Simulation summary

Crystal  Space group  System  Method  Remark  Result  experiment
Y2MgFe  P4/mmm  -  r2SCAN  -  average QTAIM charge of Y 1.19 e; average QTAIM charge of Mg -0.52 e; average QTAIM charge of Fe -1.87 e  -
Ag₂HgGeTe₂Se₂  Fmm2, no. 42  -  r2SCAN + spin-orbit coupling  The undoped crystal's own electrons and holes change the coefficient by 10 μV/K or more up to 10¹⁹ per cm³ at 300 K, up to 10²⁰ at 600 K and up to 10²⁰ at 900 K, and the second set's often at heavier doping and lower temperature too. Those values, of which some even have their sign reversed, hang on the overlap, and on giving electrons and holes the same relaxation time. r2SCAN can close a real gap. HSE06 gives these bands a gap of 0.20 eV  n_i(300 K) 3.2e+18 per cm³; n_i(600 K) 1.5e+19 per cm³; n_i(900 K) 4e+19 per cm³  -
Ba₂SeS  R3̄m, no. 166  -  r2SCAN+rVV10  -  G-modulus 25 GPa; Young's modulus (Y) 63 GPa  -
type-IV clathrate silicon  -  -  r2SCAN  without LO-TO splitting  maximum zone-center phonon frequency (no LO-TO splitting) 507 cm^-1  Si (diamond cubic, Fd-3m): highest zone-centre phonon 520 cm⁻¹ (single crystal, micro-Raman)
Ba₂CaIn₂P₄  C2/m, no. 12  -  r2SCAN+rVV10  -  bulk modulus K 49 GPa  -
1L-MoSSe/1L-antimonene  -  -  r2SCAN+rVV10 with HSE06 band edges  -  CBM of MoSSe relative to antimonene -0.224 eV  -
lithium tin trichloride (LiSnCl₃)  P1, no. 1  -  GW (G0W0 from r2SCAN)  -  calculated band gap E_g 4.98 eV  -
BaGa₂Si₂O₈  C2/c, no. 15  -  r2SCAN  -  EFG V_zz (Ba) -7.27 ×10²¹ V/m²; EFG asymmetry parameter η at the Ba site 0.72; Ba quadrupolar coupling constant C_Q (absolute value) 41.5 MHz; highest-frequency Ba NQR line 22.5 MHz  -
BiMgO(AsO₄)  P1̄, no. 2  at 600 K  r2SCAN  -  third-order force as a percentage of the second-order force for classical thermal displacements 21; percent of heat-carrying phonon scattering due to four-phonon processes 11; percent of lattice heat conduction due to interband phonon tunneling 19  -
MgCdZnAs₂  I4₁/acd, no. 142  temperature: 300  Boltzmann equation in PET-MAD, on a structure that the potential relaxed and DFT didn't  -  fractional contribution of the wave-like channel to κ_ph at T = 300 K from the BTE using a machine-learning potential (MLP) 48.28 %; proportion of heat-carrying phonon scattering due to 4-phonon interactions at 300 K (Peierls-Boltzmann equation, machine-learning force field) 11.7 %; κ-weighted median phonon MFP (MLIP, BTE, 300 K) 26.2 nm; a-axis lattice thermal conductivity at 300 K (BTE, machine-learned potential) 0.64 W/(m K); bb component of the lattice thermal conductivity tensor at 300 K (BTE with MLIP force constants) 0.64 W/(m K); phonon thermal conductivity along the c axis at 300 K from the BTE with an ML potential 0.57 W/(m K)  -
Cs₆K₃AlBi₄  P6₃/mmc, no. 194  -  r2SCAN+rVV10  -  centroid of the occupied Bi 6s PDOS (E_VBM = 0) -9.47 eV; n(Bi 6p) per atom summed over filled states 4.5; centroid of the occupied Bi 6p PDOS (E_VBM = 0) -0.73 eV  -
HgBeSe2  Pna21  Hg vacancy  r2SCAN with HSE06 band edges  further charges may be stable  unpaired-spin count for q = +2 0.00; unpaired-spin count for q = 0 0.00; unpaired-spin count for q = -1 1; unpaired-spin count for q = -2 0.00  -